CuAc2O4 (No. 139) by DFT-r2SCAN => largest atomic moment 0.47 μB, magnetisation 0.00 T, lead of parallel spins over the best other order -37 meV per magnetic atom
ZrSiO4 (P-3m1) by DFT-PBEsol => volume 22.6 Å³ per atom [experiment: ZrSiO4 (I41/amd): volume 10.90 Å³/atom (diffraction)]
Pt3In7 (No. 229) by DFT-PBE => net magnetic moment 0.00 μB per atom
Sc2Ni2In (No. 127) by DFT-r2SCAN => volume 16.9 Å³ per atom
Ag2ZnSiO4 (P42/nnm) by DFT-r2SCAN => formation energy -1.57 eV per atom
BaCrO3 (No. 194) by r²SCAN+U => density 5.75 g/cm³, states at Fermi level 0.37 per eV per atom
B4P3N (No. 215) by PET-OMat-S (machine-learned potential) => longitudinal speed of sound in a polycrystal 11.64 km/s, transverse speed of sound in a polycrystal 7.617 km/s, elastic Debye temperature 1144 K
RaNi2GeP (No. 129) by DFT-r2SCAN => shear modulus 30 GPa, Young's modulus 78 GPa
GeHf2N4 (No. 11), at 5 GPa by DFT-PBEsol => theoretical smallest direct gap 1.618 eV
GeCl3 (No. 148) by r²SCAN+D4 => lowest optical vibration at Γ 35 cm⁻¹, highest vibration at Γ, with the longitudinal shift 453 cm⁻¹
B6P (No. 166), +2.4% biaxial strain in the (0001) plane by PET-OMat-S (machine-learned potential) => volume 9.1 Å³ per atom
2H-SnS2, -1.5% biaxial strain in the (0001) plane by PET-OMAD-S+D3(BJ) (machine-learned potential) => volume 20.8 Å³ per atom
LiCu2 (P-62m) by DFT-r2SCAN => formation energy 0.00 eV per atom
AgAlCl5 (No. 82) by r²SCAN+rVV10, for the best-conducting or the mean polarisation => energy of the lowest plasmon for the best-conducting or the mean polarisation 2.23 eV
Ba2La7In3N3 (No. 65) by DFT-PBE => theoretical band gap 0.00 eV
C15 HfNi2 by DFT-PBEsol (remark: without LO-TO splitting) => highest zone-center phonon frequency 360 cm⁻¹
In2GaAlO6 (No. 187) by PBE+D3 => theoretical smallest direct gap 2.195 eV
Cs3Lu2Br9 (No. 164) by DFT-HSE06 => theoretical least direct gap 5.19 eV
NbCo2Ga (No. 123) by MACE-MPA-0 (machine-learned potential) => formation energy -0.24 eV per atom
Hg2Mo3Te3 (No. 63) by r²SCAN+rVV10 => energy above competing phases 5 meV/atom, states at Fermi level 0.22 per eV per atom
Ti2AlN MAX phase, +0.5% biaxial strain in the (0001) plane by DFT-PBEsol => resistivity from phonons at 300 K (in the basal plane) 16.65 μΩ cm, resistivity from phonons at 300 K (along c) 22.17 μΩ cm, electron-phonon coupling constant λ 0.261, electrons' mean free path at 300 K 8.606 nm [experiment: unstrained Ti2AlN (P63/mmc): resistivity 25 μΩ cm (ceramic), resistivity 39 μΩ cm (295 K)]
TlInS2-II by DFT-PBEsol => volume 23.4 Å³ per atom [experiment: volume 23.39 Å³/atom (diffraction)]
double perovskite La2MgZrO6, temperature: 300 by PET-OMat, anharmonic (SCPH), on a structure that the potential relaxed and DFT didn't => lowest static frequency in the superlattice at 300 K by SCPH in a learned potential 53 cm⁻¹, static frequency of the softest mode that doubles the cell at 300 K by SCPH in a learned potential 62 cm⁻¹, static frequency of the lowest optical mode at Γ, if it's polar, at 300 K by SCPH in a learned potential 82 cm⁻¹, anharmonicity σ, with zero-point motion, at 300 K by SCPH in a learned potential 0.23, vibrational free energy at 300 K by SCPH in a learned potential 22.8 meV per atom, temperature from which it is stable by SCPH in a learned potential 0.0 K
rutile SnO2 (No. 136), started as rutile by PET-OMAD-S (machine-learned potential) => bulk modulus 182 GPa [experiment: bulk modulus 218 GPa (rutile, K' assumed 7)]
Rb2K2BeP2 (No. 166) by an independent-particle absorption spectrum (r²SCAN+rVV10, shifted to HSE06's gap) => electronic permittivity by independent particles 4.52, spread of the onset of absorption between polarisations 0.00 eV, theoretical height of the onset of absorption above the band gap 0.78 eV
ordered Sn0.5Si0.5O2 (No. 150) by DFT-r2SCAN => theoretical band gap 3.00 eV
Ti3Sb (No. 194) by DFT-r2SCAN => largest atomic moment 0.40 μB, magnetisation 0.00 T, size of the spin polarisation at Fermi level 0.0 %, lead of parallel spins over the best other order -1 meV per magnetic atom
Cs2UO4 (I4/mmm) by DFT-PBE => theoretical least direct gap 1.86 eV
TaWMo2Se8 (No. 25) by DFT-PBE (remark: doubtful) => density of states within about 0.4 eV of the Fermi level 0.273 states/eV per atom
ordered In0.5Ga0.5Te (No. 186) by DFT-r2SCAN => density 5.27 g/cm³, energy above competing phases 25 meV/atom, cohesive energy 2.88 eV/atom
NbW (No. 67) by phonons alone in r²SCAN, at 300 K => mean free path of electrons at 300 K in r2SCAN 10.8 nm
LaRhI (P-3m1) by vdW-DF-cx => net magnetic moment 0.00 μB per atom